First-principles data

| Compound | Space group | System | Theory | V/N [Å^3/atom] | experiment |
|---|---|---|---|---|---|
| ordered Zn<sub>0.25</sub>Cd<sub>0.75</sub>At<sub>2</sub> | P-3m1 | - | HSE06+D3 | 38.8 | - |
| Ca2 Cu4 In3 | Cmce | - | r2SCAN | 19.7 | - |
| S6 Ti1 Zr2 | P-31m | - | rev-vdW-DF2 | 21.2 | - |
| Nb3 S4 | P6<sub>3</sub>/m | - | r2SCAN | 19.5 | - |
| Ge1 S4 Zn2 | Pmn2<sub>1</sub> | - | r2SCAN | 21.2 | - |
| Ba2 Ca1 O1 Si1 | C2/m | - | PBEsol | 26.6 | - |
| Mn3Si | Pm-3n | - | SevenNet-0 (machine-learned potential) | 11.0 | Mn3Si (Fm-3m): volume 11.71 Å³/atom (diffraction) |
| Cd2 Ge1 N4 Si1 | I-42m | (001) in-plane biaxial strain of -1.5% | r2SCAN | 12.2 | - |
| Bi8 Pd8 Pt1 Y7 | R3m | - | r2SCAN | 24.9 | - |
| LaSn | P21/m | - | HSE06 | 31.9 | - |
| Au1 K1 S3 | C2/c | - | r2SCAN+rVV10 | 25.6 | - |
| Cr2 O8 Sr3 | R-3m | - | r2SCAN | 13.8 | volume 13.89 Å³/atom (diffraction) |
| SnNBr | R-3m | - | SCAN+rVV10 | 18.9 | - |
| B1 Ni2 | Pnma | - | r2SCAN+rVV10 | 8.6 | B1 Ni2 (I4/mcm): volume 8.82 Å³/atom (diffraction) |
| Cs2KMnF6 | Fm-3m | - | vdW-DF2 | 19.5 | - |
| Ga4 Y3 | Cmcm | - | r2SCAN | 22.2 | - |
| Cu2 Mo1 | I4/mmm | - | HSEsol | 12.6 | - |
| B2 Ho2 Na2 O10 Te1 | P2<sub>1</sub>/c | - | r2SCAN | 11.9 | volume 12.03 Å³/atom (293 K, diffraction) |
| CuIn2S4 | P63mc | - | rev-vdW-DF2 | 22.4 | - |
| Cs2 Hf6 O13 | C2/m | - | r2SCAN | 15.9 | - |
| F1 Nb2 O7 W1 | Cmmm | - | r2SCAN+U | 11.9 | - |
| O8 Sc1 V2 Y1 | I-4 | (001) in-plane biaxial strain of +1.5% | LDA | 10.8 | - |
| Lu1 Y1 | P-3m1 | m/n superlattice, m = 2, n = 2 | MACE-MPA-0 (machine-learned potential) | 30.6 | - |
| Sc2MgPt3 | P4/mmm | - | r2SCAN | 17.0 | - |